{"formula": "V4MnGa intermetallic", "sg": "P4/mmm", "xc": "r2SCAN", "reflectance (450 nm) [%]": 54, "reflectance (550 nm) [%]": 54, "reflectance (633 nm) [%]": 54, "reflectance (650 nm) [%]": 54}
{"formula": "L12 CoPt3", "case": "+1% [001] uniaxial strain, lateral dimensions fixed", "xc": "PBEsol", "net moment [μB/atom]": 0.7, "experiment": "unstrained Co0.25Pt0.75 (Pm-3m): saturation moment per atom = 0.7 μB"}
{"formula": "magnesium iron germanide MgFeGe4", "sg": "I4/mcm", "xc": "r2SCAN", "plasma frequency [eV]": 2.27, "rms Fermi velocity [×10⁵ m/s]": 4.27, "resistivity times mean free path [×10⁻¹⁶ Ω m²]": 48.2, "lowest plasma frequency [eV]": 1.40, "highest plasma frequency [eV]": 3.40, "resistivity times mean free path along best axis [×10⁻¹⁶ Ω m²]": 25.0}
{"formula": "SrCuSeF", "sg": "P4/nmm", "xc": "r2SCAN", "mean Bader charge (Sr) [e]": 1.62, "mean Bader charge (Cu) [e]": 0.34, "mean Bader charge (Se) [e]": -1.09, "mean Bader charge (F) [e]": -0.86}
{"formula": "rubidium promethium hafnium selenide Rb2Pm2HfSe6", "sg": "C2/m", "xc": "r²SCAN+rVV10 shifted to the HSE06 gap", "refractive index at 589 nm (perpendicular to the ab plane)": 2.35, "refractive index at 589 nm (along a)": 2.65, "refractive index at 589 nm (along b)": 2.66}
{"formula": "AsCl3", "sg": "R-3", "case": "at 3 GPa", "xc": "GW (G₀W₀@PBEsol)", "calculated smallest direct gap [eV]": 5.279}
{"formula": "KIn(SeO3)2", "sg": "Pnma", "case": "temperature: 300 K", "xc": "r2SCAN", "frequency below which heat is carried in 100 nm grains (50%) [cm-1]": 45, "frequency below which heat is carried in 100 nm grains (90%) [cm-1]": 158}
{"formula": "LaMn2BSi2", "sg": "P4/mmm", "case": "Al incorporated on the Si sublattice, 1-in-8 replacement", "xc": "HSE06", "density of states within about 0.4 eV of the Fermi level [states/eV per atom]": 0.179, "spin polarisation near the Fermi level [%]": 28.78, "net spin moment of the cell [μB]": 8.283, "largest spin moment on one atom [μB]": 1.405}
{"formula": "yttrium gold oxide YAuO", "sg": "P4/nmm", "xc": "r2SCAN", "mean Bader charge (Y) [e]": 2.12, "mean Bader charge (Au) [e]": -0.70, "mean Bader charge (O) [e]": -1.42}
{"formula": "Sc2Fe3Al intermetallic", "sg": "P6_3/mmc", "case": "(10-10) surface plane, terminated by Sc2Fe over 2 Fe", "xc": "r2SCAN", "tensile surface stress averaged over directions [N/m]": 0.1}
{"formula": "TaSi", "sg": "Cmcm", "case": "no spin", "xc": "r2SCAN", "volume [Å³/atom]": 15}
{"formula": "Ag2GeTeS2", "sg": "Imm2", "case": "n-type conduction", "xc": "r²SCAN + spin-orbit coupling", "remark": "The undoped crystal's own electrons and holes change the coefficient by 10 μV/K or more up to 10¹⁸ per cm³ at 600 K and up to 10¹⁹ at 900 K, and the second set's often at heavier doping and lower temperature too. Those values hang on the gap, and on giving electrons and holes the same relaxation time. r2SCAN usually makes a gap too narrow. HSE06 gives these bands a gap of 0.97 eV", "highest power factor over relaxation time (300 K) [×10¹⁰ W/(m K² s)]": 11, "highest power factor over relaxation time (600 K) [×10¹⁰ W/(m K² s)]": 30, "highest power factor over relaxation time (900 K) [×10¹⁰ W/(m K² s)]": 47}
{"formula": "barium magnesium fluoride BaMgF4", "sg": "Cmcm", "case": "ε_[010] = +1%, uniaxial", "xc": "r2SCAN", "remark": "doubtful: two programs disagree under PBEsol", "hole mass (harmonic mean over directions) [m_e]": 2.594}
{"formula": "La3Co2In4", "sg": "P-6", "xc": "r2SCAN", "bulk modulus [GPa]": 62}
{"formula": "La3Rh4Zn7", "sg": "C2/m", "xc": "r2SCAN", "width of hyperbolic range [eV]": 0.00, "mean interband ε2 from 800 to 2500 nm": 46}
{"formula": "Cd4Te3S", "sg": "Pmm2", "case": "S on Cd's site, site 1a at 0 0 0, in the growth that favours it most", "xc": "r²SCAN+rVV10 with HSE06 band edges", "remark": "further charges may be stable", "formation energy with Fermi level at valence band top (charge +2) [eV]": 2.21, "formation energy with Fermi level at valence band top (charge +1) [eV]": 2.14, "formation energy with Fermi level at valence band top (charge 0) [eV]": 2.32, "formation energy with Fermi level at valence band top (charge -1) [eV]": 3.44, "formation energy with Fermi level at valence band top (charge -2) [eV]": 4.44}